crystal	symmetry	case	measured	functional	remark	result
K3MnRh3S8	R-3m	-	-	r2SCAN	-	shortest Rh–S distance 2.39 Å; shortest Mn–S distance 2.40 Å; shortest K–S distance 3.13 Å
Zr6VSb2	P-62m	-	-	OFR2	-	DOS near E_F (about ±0.4 eV) 0.864 states/eV per atom
Bi2Sb2STe5	No. 10	-	-	PET-OMat-S+D3(BJ) (machine-learned potential)	-	formation enthalpy -0.2 eV atom⁻¹
olivine-type lithium nickel phosphate	-	-	ordered moment = 2.2 μB (olivine, for Ni)	HSE06+D3	D3 may have made this false	Ni spin magnetic moment m_s 1.73 μB
Li2O	Pnma	-	Li2O (Fm-3m): refractive index = 1.644 (at 589.3 nm, 293 K)	PBEsol	-	absorption edge at α = 10 μm⁻¹ 6.161 eV; optical reflectance for 589 nm light 8.061 %; refractive index n (λ = 589 nm) 1.793; extinction coefficient at 589 nm 0.000; refractive index n (λ = 193 nm) 2.393; extinction coefficient at 193 nm 0.186
Sb7O6F3	No. 160	neutral V_Sb	-	r2SCAN+rVV10	-	vacancy-induced change in total magnetic moment 1 μB
LuOH	No. 216	-	-	r2SCAN	-	bulk modulus K 146 GPa
Fr2LuAgBr6	No. 139	Cl_Br, sublattice concentration 1/18	-	DD-r2SCANH	-	calculated width of the largest electronic gap close to E_F 5.777 eV; calculated E_gap (HOMO-LUMO) 5.777 eV
AlN (000-1)–CrB interface	-	-	-	r2SCAN with HSE06 band edges	this method failed its lab check	electron Schottky barrier 2.23 eV; hole Schottky barrier 3.38 eV
BaCu4Si2	Cmmm	-	-	r2SCAN	-	ω_p 5.27 eV; square root of the mean-square Fermi velocity 6.99 ×10⁵ m/s; ρλ 13.0 ×10⁻¹⁶ Ω m²; ω_p,min 4.77 eV; maximum plasma frequency 5.74 eV; product of bulk resistivity and mean free path (ρ_0λ) along the optimal axis 10.8 ×10⁻¹⁶ Ω m²
ScZr4N5	No. 87	-	-	r2SCAN	-	maximum ρλ over the transport axes 10.0 ×10⁻¹⁶ Ω m²
Pb2ZrTiO6 (PZT 50/50)	No. 160	Cr_i	-	r2SCAN with HSE06 band edges	further charges may be stable	(6+/5+) charge transition level above the VBM 0.29 eV; (6+/5+) charge transition level below the CBM 3.60 eV; (5+/4+) charge transition level above the VBM 0.50 eV; (5+/4+) charge transition level below the CBM 3.39 eV; (4+/3+) charge transition level above the VBM 0.99 eV; (4+/3+) charge transition level below the CBM 2.90 eV